DFT results

Crystal  Space group  System  Functional  Remark  Result  experiment
AgCoF3  R-3c  -  r²SCAN+U  -  ρ_calc 5.92 g/cm3; energy above the convex hull of competing phases -7 meV/atom  -
Ga2PN  P-4m2  -  SCAN  doubtful: it includes the strain energy of another functional's geometry  energy relative to the composition-weighted average of GaP and GaN in their F-43m forms 256.1 meV/atom  -
lanthanum oxytelluride (La2O2Te)  I4/mmm  NSP calculation  r²SCAN  -  volume per atom 22.5 Å³/atom  La2O2Te (I4/mmm): volume 22.26 Å³/atom (diffraction)
Fe10N9  P-4m2  -  r²SCAN  -  maximum local moment m_max 3.14 μ_B; net magnetization 0.00 T; absolute value of the spin polarization at EF 0.0 %; ferromagnetic stabilization energy relative to the lowest competing magnetic order -175 meV per magnetic atom  -
Nb2Cd  Fmmm  -  r²SCAN+rVV10  -  enthalpy of formation 0.05 eV atom⁻¹  -
K3NaF4  Pm-3m  -  GGA-PBEsol  doubtful: the cell and its end members may not have kept one structure  energy relative to the composition-weighted average of NaF and KF in their Fm-3m forms 47.18 meV/atom  -
B1 potassium bromide  -  -  GGA-PBEsol  -  theoretical minimum direct band gap 4.328 eV  band gap 7.4 eV
L12 ScAl3  Pm-3m  at 10 GPa  r²SCAN  -  intrinsic resistivity at 300 K 4.5 μΩ cm  -
Zn2Se4O9  P2  -  r²SCAN+rVV10  -  enthalpy of formation -0.94 eV atom⁻¹  -
CsCo2P2(001) surface  I4/mmm  alternative termination, non-spin-polarized  GGA-PBE  -  surface energy per unit area 0.60 J m⁻²  -
WMn2FeP4  Cc  -  r²SCAN  -  ρ_calc 7.33 g/cm3; energy above the convex hull of competing phases 79 meV/atom; E_coh 4.51 eV atom⁻¹; total density of states (TDOS) at EF 0.31 per eV per atom  -
BOF  P3m1  -  r²SCAN+D4  -  magnetization M 0.00 μB/atom  -
Sc2GeSiO7  Cm  at 8 GPa  GGA-PBE  without LO-TO splitting  maximum zone-center phonon frequency (no LO-TO splitting) 1084 cm⁻¹  -
HfHgBi  P4/nmm  -  GGA-PBEsol  -  ωln 9.0 meV; electron–phonon coupling constant times mean square phonon energy 24 meV²  -
H2CdSnO4  Pm  -  GGA-PBEsol  doubtful  hole conductivity effective mass (directional harmonic mean) 2.051 m₀  -
InAlPAs  P3m1  (0001) biaxial strain, ε = +1.5%  WC  -  theoretical Eg 1.05 eV  -
CdGeP2S6  R3  -  r²SCAN+D4  -  frequency of the lowest Γ-point optical mode 38 cm⁻¹; top of the phonon spectrum at Γ with the LO–TO correction applied 593 cm⁻¹; smallest eigenvalue of the total (electronic + ionic) static dielectric tensor 19.03  -
Mn2Ir  P4/mmm  -  r²SCAN  the magnetic order is undecided  net magnetization 0.06 T; absolute value of the spin polarization at EF 10 %; ferromagnetic stabilization energy relative to the lowest competing magnetic order -283 meV per magnetic atom  -
Ti4HgInC2  P-6m2  -  r²SCAN  -  volume per atom 15.0 Å³/atom  -
CdMnV2O6  Amm2  -  r²SCAN+U  -  volume per atom 15.5 Å³/atom  -
diplatinum silicide (Pt2Si)  I4/mmm  (001) biaxial strain, ε = -1%  GGA-PBEsol  -  basal-plane ρλ 16.89 10⁻¹⁶ Ω m²; (ρλ)_c 6.291 10⁻¹⁶ Ω m²; strain energy 3.512 meV/atom; direction-averaged in-plane stress σip (positive for tension) -3.710 GPa  -
Ni4Se5  C222_1  -  r²SCAN  -  maximum local moment m_max 0.98 μ_B; net magnetization 0.00 T; absolute value of the spin polarization at EF 0.0 %  -
ordered Sb2Se1.5Te1.5  P-1  neutral Se antisite on the Te site (6-fold site), cell size N_atoms = 30  r²SCAN  -  mean outward relaxation of the nearest neighbours around the defect -0.085 Å; displacement d_max of the most displaced host atom 0.156 Å  -
ScCO3(OH)  P-1  -  r²SCAN+D4  -  enthalpy of formation -2.17 eV atom⁻¹  -
delta-molybdenum mononitride  P6_3mc  -  r²SCAN  -  DOS near EF (about ±0.4 eV) 0.362 states/eV per atom  -
manganous fluoride (MnF2)  Fd-3m  -  GGA-PBE  -  ρ_calc 1.60 g/cm3; energy above the convex hull of competing phases 103 meV/atom; E_coh 4.30 eV atom⁻¹  MnF2 (P42/mnm): cohesive energy 294.8 kcal/mol, or 4.261 eV per atom; MnF2 (tetragonal, P42/mnm): density 3980 kg/m³ (298 K)
MnNbF6  P-1  -  r²SCAN+U  -  ρ_calc 3.66 g/cm3; energy above the convex hull of competing phases -7 meV/atom  -
Ag2InGaTe4  I-4  -  r²SCAN  -  volume per atom 32.3 Å³/atom  -
LaTiN2  R-3m  -  r²SCAN+rVV10  -  volume per atom 12.9 Å³/atom  -
HfOs2B2  Fddd  NSP calculation  r²SCAN  -  ρ_calc 14.20 g/cm3; E_coh 7.34 eV atom⁻¹; total density of states (TDOS) at EF 0.33 per eV per atom  -
tetragonal lanthanum carbide  I4/mmm  (001) biaxial strain, ε = +1.2%  WC  -  volume per atom 17.0 Å³/atom  unstrained LaC2 (I4/mmm): volume 16.95 Å³/atom (diffraction)
Tl2GeI4  Pbca  -  HSE  -  theoretical Eg 1.90 eV  -